DFT results

When NiMg2LaBa [P4/mmm] is calculated with r2SCAN meta-GGA, the nearest neighbours (La–Ni) is 2.56 Å, the nearest neighbours (Mg–Ni) is 2.67 Å and the nearest neighbours (Ba–Mg) is 3.70 Å. We ran r2SCAN meta-GGA on NiRh2Cu [P4mm] and found that its states at the Fermi level is 1.05 per eV per atom. When Ga4SnS7 [Pc] is calculated with PBE0, the calculated band gap is 4.0 eV. When Ga4SnS7 (Pc) is measured, the band gap is 3.1 eV. We ran r2SCAN meta-GGA on V2RbAsO8 [P-3] and found that its volume is 15 Å³ per atom. When V5CoO12 [P1] is calculated with r²SCAN+U, the magnetisation is 0.29 T. We ran r²SCAN+rVV10 on Cmcm YGe3(010) on Fm-3m MgO(100), fit 2 and found that its shortest distance across is 2.49 Å and its interface dipole is 1.54 eV. We ran r²SCAN+rVV10 on amorphous Si58B32P10 oxide (remark: a learned potential made the glass; the cells have voids) and found that its harmonic heat capacity (500 K) is 1.03 J/(g K) and its harmonic heat capacity (600 K) is 1.10 J/(g K). When the (112) surface of Li2Tc4O9 [C2/c] is calculated with r2SCAN meta-GGA, the surface energy is 1.4 J/m². When Sr(OH)Cl·4H2O [P-1] is calculated with r²SCAN+rVV10, the gap slope with pressure is 63.9 meV/GPa, the calculated gap slope with log volume is -2.19 eV, the calculated least direct gap slope with log volume is -2.41 eV and the hydrostatic bulk modulus is 34.3 GPa. We ran HSE06 hybrid DFT on NiAuO2 [P63/mmc] and found that its lowest optical phonon at the zone centre (negative if imaginary) is -753.7 cm⁻¹. When tungsten disulfide (WS2) [P-62c] is calculated with vdW-DF3-opt2, the exfoliation energy is 18.9 meV/Å². We ran r²SCAN+rVV10 on YBaS2 [R-3m] and found that its elastic constant (C11) is 119 GPa, its elastic constant (C12) is 32.9 GPa, its elastic constant (C13) is 53.8 GPa, its elastic constant (C33) is 118 GPa, its elastic constant (C44) is 61.0 GPa and its elastic constant (C14) is 22.1 GPa. When magnesite (magnesium carbonate) [R-3c] is calculated with r²SCAN+U, the density is 3.02 g/cm³. When it is measured, the density is 2960 kg/m³ (298 K). When a (103) slab of dibarium ferrite (Ba2Fe2O5) [P4/mmm] is calculated with r2SCAN meta-GGA, the surface energy is 0.8 J/m². We ran r2SCAN meta-GGA on ZnAuMn4N2 [Amm2] and found that its field gradient Vzz (Zn) is -5.56 ×10²¹ V/m², its field gradient's asymmetry (Zn) is 0.07, its quadrupole coupling size (Zn) is 16.4 MHz, its highest NQR line (Zn) is 4.92 MHz and its field gradient Vzz (N) is 1.22 ×10²¹ V/m². We ran r2SCAN meta-GGA on La5Si3O13 [P63/m] and found that its bulk modulus is 126 GPa. We ran r²SCAN+rVV10 on amorphous B25C65N10 (2.802 g/cm3) (remark: a learned potential made the glass; this method failed its lab check; its conductivities tend to be low) and found that its Allen-Feldman thermal conductivity at 300 K is 2.00 W/(m K) and its thermal diffusivity at 300 K is 0.907 mm²/s. We ran PET-MAD-S 1.6 (machine-learned potential) on CaScLiS3 [C2/m] (remark: without LO-TO splitting) and found that its top optical phonon is 431 cm⁻¹. We ran r²SCAN + spin-orbit coupling on Ta2FeCo [Amm2] and found that its orbital moments (spins along a, Co) is 0.038 μB. When the a-Hf0.6Nb0.4O1.6N0.4/GaN interface is calculated with r²SCAN with hybrid band edges (remark: a learned potential made the glass), the hole barrier is 0.046 eV. When PtPdBa4 [C2/m] is calculated with r²SCAN+rVV10, the elastic constant (C11) is 18.9 GPa, the elastic constant (C12) is 6.0 GPa, the elastic constant (C13) is 13.1 GPa, the elastic constant (C22) is 33.9 GPa, the elastic constant (C23) is 12.2 GPa and the elastic constant (C33) is 22.8 GPa. When IrLa6Se5 [C2/m] is calculated with r²SCAN+rVV10, the states at the Fermi level is 0.57 per eV per atom. When the (110) surface of ScCo3C [Pm-3m] (ending in half a plane of Co over ScCoC) is calculated with r2SCAN meta-GGA, the work function is 4.1 eV. We ran r2SCAN meta-GGA on GaSc [Cmcm] and found that its energy of formation is -0.7 eV per atom. When ZnNiSnO4 [Imma] is calculated with HSE06 hybrid DFT, the calculated least direct gap is 2.61 eV and the calculated band gap with spin-orbit coupling is 2.61 eV. When Fe4ZrMg [F-43m] is calculated with r2SCAN meta-GGA, the wavelength (dip in reflectance) is 440 nm and the reflectance (dip in reflectance) is 47 %. We ran r2SCAN meta-GGA on Zr2NiPdAu2In2 [P-4m2] and found that its states at the Fermi level is 0.44 per eV per atom. When wurtzstannite copper zinc germanium sulfide is calculated with HSE06 + spin-orbit coupling, the undoped conductivity over relaxation time (900 K) is 7.1e-05 ×10¹⁸ per Ω m s. We ran r2SCAN meta-GGA on TiTlTe2 [P-3m1] and found that its energy of formation is -0.7 eV per atom. We ran r2SCAN meta-GGA on V2Y2O7 [Fd-3m] and found that its transmittance of daylight through a film 10 nm thick is 78 %, its plasmonic quality −ε1/ε2 at 633 nm is 0.00, its reflectance at 633 nm is 21 % and its contrast of the reflectance between polarisations at 633 nm is 0 points. When BiCaSrI [R-3m] is calculated with r²SCAN+rVV10, the field gradient Vzz (Sr) is 1.72 ×10²¹ V/m², the field gradient's asymmetry (Sr) is 0.00, the quadrupole coupling size (Sr) is 12.7 MHz, the highest NQR line (Sr) is 2.11 MHz, the field gradient Vzz (Ca) is 0.76 ×10²¹ V/m² and the field gradient's asymmetry (Ca) is 0.00. We ran r2SCAN meta-GGA on PdNb2Hf [P4mm] and found that its states at Fermi level with spin-orbit coupling is 0.78 per eV per atom.